r2SCAN+U and HSE06 predicts that SrZnNiF6 (P-31c) has a high-frequency dielectric constant ε∞ of 2.14, a lattice contribution to the static dielectric constant of 4.45, a real part of the refractive index of 1.46, an optical birefringence of 0.024, a reflectivity below the band gap of 0.035 and an electronic polarizability of 8.27 Å³ per formula unit.
r2SCAN and r2SCAN+rVV10 predicts that ZnInAlTe₃Se (P1) has a high-frequency dielectric constant ε∞ of 7.76, a lattice contribution to the static dielectric constant of 2.80, a real part of the refractive index of 2.79, an optical birefringence of 0.128, a reflectivity below the band gap of 0.223 and an electronic polarizability of 34.9 Å³ per formula unit.
r2SCAN+U and HSE06 predicts that CsVO(PO4) (P212121) has a high-frequency dielectric constant ε∞ of 2.58, a lattice contribution to the static dielectric constant of 2.85, a real part of the refractive index of 1.61, an optical birefringence of 0.049, a reflectivity below the band gap of 0.054 and an electronic polarizability of 11.4 Å³ per formula unit.
r²SCAN gives ZnSe (zinc selenide) (R3m) a high-frequency dielectric constant ε∞ of 6.33, a lattice contribution to the static dielectric constant of 2.98, a real part of the refractive index of 2.52, an optical birefringence of 0.014, a reflectivity below the band gap of 0.186 and an electronic polarizability of 6.95 Å³ per formula unit. Experimentally, ZnSe (F-43m) has an electronic permittivity of 5.9 and a refractive index of 2.4 (at 2500 nm).